First-principles data

[r²SCAN] YAlTiO5 (Pbam, #55), temperature: 600 K: frequency below which heat is carried in 100 nm grains (50%) = 95 cm-1, frequency below which heat is carried in 100 nm grains (90%) = 428 cm-1
[r²SCAN] Sn4RuP4 (P1, #1): hole mass (harmonic mean over directions) = 0.992 m_e, highest zone-centre vibration of the computed cell = 361.0 cm⁻¹
[r²SCAN + spin-orbit coupling] SrMg2CrN4 (Pmn21, #31), n-type carriers: Seebeck coefficient at 300 K (doping 1e+18 per cm³) = -730 μV/K, Seebeck coefficient at 300 K (doping 1e+19 per cm³) = -532 μV/K, Seebeck coefficient at 300 K (doping 1e+20 per cm³) = -334 μV/K, Seebeck coefficient at 300 K (doping 1e+21 per cm³) = -147 μV/K
[WC] Fe2In3 (P-3m1, #164), ε_biax = +1% in the (0001) plane: density of states within about 0.2 eV of the Fermi level = 0.437 states/eV per atom, spin polarisation near the Fermi level = -42.33 %, largest spin moment on one atom = 2.346 μB, energy relative to the unstrained cell = 2.358 meV/atom, mean in-plane stress, positive in tension = 1.999 GPa
[r²SCAN] Li2CaPuS4 (I-4m2, #119): mean Bader charge (Li) = 0.91 e, mean Bader charge (Ca) = 1.50 e, mean Bader charge (Pu) = 1.97 e, mean Bader charge (S) = -1.32 e
[r²SCAN+rVV10] Rb3BiPu2Se6 (C2/m, #12): mean Bader charge (Rb) = 0.79 e, mean Bader charge (Bi) = 1.20 e, mean Bader charge (Pu) = 1.75 e, mean Bader charge (Se) = -1.17 e
[r²SCAN] IrSi(001)/Si(111) contact with As dopant atoms on interfacial Si sites, sheet concentration of 1.3×10¹⁴ atoms/cm² (remark: the contact is strongly strained; an idealized interface; this method failed its lab check): energy relative to the main interface site (in place of Si, in the interior of Si) = 0.66 eV, energy relative to the main interface site (in place of Si, in the sixth atomic layer of Si) = 0.56 eV, energy relative to the main interface site (in place of Si, in the third atomic layer of Si) = 0.39 eV, energy relative to the main interface site (in place of Si, in the second atomic layer of Si) = 0.18 eV, energy relative to the main interface site (in place of Si, in the first atomic layer of Si) = 0.00 eV, energy relative to the main interface site (in place of Si, in the interior of IrSi) = 0.95 eV
[r²SCAN+U] Ba3MnSb2O9 (C2/c, #15): electrons per atom (filled shells, Ba 5p) = 5.9, band centre from the valence band top (filled shells, Ba 5p) = -11.99 eV, electrons per atom (filled shells, Mn 3d) = 5.1, band centre from the valence band top (filled shells, Mn 3d) = -2.22 eV, electrons per atom (filled shells, Sb 5s) = 0.7, band centre from the valence band top (filled shells, Sb 5s) = -8.87 eV
[r²SCAN+D3(BJ)-ATM] zircon-type scandium vanadate (I41/amd, #141), Au-for-Sc substitution, sublattice concentration 1/6 (remark: doubtful: it includes the strain energy of another functional's geometry): substitution energy = 11.84 eV
[r²SCAN+rVV10 with HSE06 band edges] MgHgZn2Se4 (I-42m, #121), Mn-for-Mg substitution: zero phonon line (electron capture at charge +1) = 1.76 eV, relaxation energy (electron capture at charge +1) = 0.20 eV, mean phonon energy (electron capture at charge +1) = 21 meV, emission peak if radiative (electron capture at charge +1) = 1.56 eV
[N12-SX] LiScAuAl (F-43m, #216): theoretical smallest direct gap = 1.601 eV
[r²SCAN+rVV10] P63/mmc BN(0001) on P63/m Si3N4(10-10): work of separation = 0.56 J/m², shortest distance across = 2.00 Å, interface dipole = -1.70 eV
[r²SCAN+U] Dy2NiMnO6 (P21/c, #14): electrons per atom (filled shells, O 2p) = 5.0, band centre from the valence band top (filled shells, O 2p) = -2.70 eV
[r²SCAN+rVV10] MnScInTe3 (Pnma, #62): largest spin moment within a sphere = 4.21 μB, best other order less best altermagnet = -133 meV per magnetic atom
[r²SCAN] LaScCu2Sn2 (P-3m1, #164): bulk modulus = 81 GPa
[r²SCAN] HfNb2B4 (Immm, #71): shear modulus = 225 GPa, Young's modulus = 527 GPa, Poisson ratio = 0.17, density = 8.99 g/cm³, hydrostatic bulk modulus = 267 GPa, universal anisotropy index = 0.10
[r²SCAN] TiMoS3 (P21/m, #11): states at the Fermi level per eV per atom of its element (Ti 3d) = 1.02, states at the Fermi level per eV per atom of its element (Mo 4d) = 0.44, states at the Fermi level per eV per atom of its element (S 3p) = 0.077
[HSE06] Ag3Hg2In3Te8 (P-4, #81), (110) slab, AgHg2InTe4 termination above Ag2In2Te4, from the bulk band edges: surface electron affinity = 4.73 eV
[PBEsol] WV2Re2Al (Imm2, #44), 1/1 SL: theoretical band gap = 0.00 eV
[MS1] Ga2Se2Te (I41md), +4.5% biaxial strain in the (100) plane: volume = 32.0 Å³ per atom; vs observed: unstrained Ga2Se2Te (I41md): volume 28.26 Å³/atom (diffraction)
[r²SCAN] NpB12 (neptunium dodecaboride) (Fm-3m, #225): formation energy = -0.26 eV per atom
[HSE06] ZnCdSn2P3As (P1): lowest optical phonon at the zone centre (negative if imaginary) = 67.63 cm⁻¹
[r²SCAN] V4WIr5 (P4/mmm): reflectance (450 nm) = 63 %, reflectance (550 nm) = 60 %, reflectance (633 nm) = 57 %, reflectance (650 nm) = 57 %
[r²SCAN+rVV10 with HSE06 band edges] Sr3Te2S (I4/mmm, #139), Te vacancy (remark: further charges may be stable): emission width at 300 K (electron capture at charge +2) = 0.37 eV
[r²SCAN] K6InSn2 (R-3m, #166): field gradient Vzz (In) = -17.8 ×10²¹ V/m², field gradient's asymmetry (In) = 0.00, quadrupole coupling size (In) = 332 MHz, highest NQR line (In) = 55.3 MHz, field gradient Vzz (Sn) = 9.81 ×10²¹ V/m², field gradient's asymmetry (Sn) = 0.00
[HLE16] CsRbZn2P2 (P-3m1, #164), (11-20) slab, 10.2 Å thin film: surface electron affinity = 1.99 eV
[r²SCAN+rVV10] Sn6AsTe3S2 (C2/m, #12): states at Fermi level with spin-orbit coupling = 0.30 per eV per atom
[r²SCAN+rVV10] C4H10N4Na2O7 (P-1, #2): electron effective mass = 11.00 electron masses
[r²SCAN] Th2S5 (Pbcn, #60) (remark: without LO-TO splitting): highest zone-center phonon = 403 cm⁻¹
[HSE06] AlN (aluminum nitride), Be-for-Al substitution neighboring a C-for-N substitution (remark: Be_Al–C_N(+4) may not be converged): net spin moment (charge +4) = 0 μB
[r²SCAN] Sc4Ga3Sn (Imm2, #44): unscreened plasma energy of free electrons = 2.74 eV, least unscreened plasma energy over polarisations = 2.31 eV, lowest plasmon = 14.16 eV, plasmonic quality −ε1/ε2 at 633 nm = 0.04, sunlight absorbed by an opaque piece = 49 %, daylight through a 10 nm film = 34 %
[r²SCAN] Sr2Pd4Ga3Sb (P-4m2, #115): unscreened plasma energy of free electrons = 4.33 eV, least unscreened plasma energy over polarisations = 2.74 eV, lowest plasmon = 12.27 eV, plasmonic quality −ε1/ε2 at 633 nm = 1.1, sunlight absorbed by an opaque piece = 32 %, daylight through a 10 nm film = 39 %